Q: What does r2SCAN meta-GGA give for alpha-sodium monouranate (Na2UO4)?
A: The vibrational entropy (50 K) is 12.6 J/(mol K), the vibrational entropy (100 K) is 44.8 J/(mol K), the vibrational entropy (200 K) is 112.0 J/(mol K), the vibrational entropy (298 K) is 165.2 J/(mol K), the vibrational entropy (600 K) is 274.4 J/(mol K) and the vibrational entropy (1000 K) is 360.5 J/(mol K).
Measurements on it find a standard entropy of 166 J/(mol K) (298.15 K, low-temperature calorimetry).

Task: estimate the r2SCAN meta-GGA result for Sc$_4$Ir$_2$In$_5$ [P2/m, monoclinic].
Answer: energy above hull 9 meV/atom, cohesive energy 4.53 eV/atom, states at Fermi level 0.54 per eV per atom, unenhanced Sommerfeld coefficient 14.0 mJ/(mol K²), density 8.12 g/cm³ and formation energy with spin-orbit coupling -0.679 eV/atom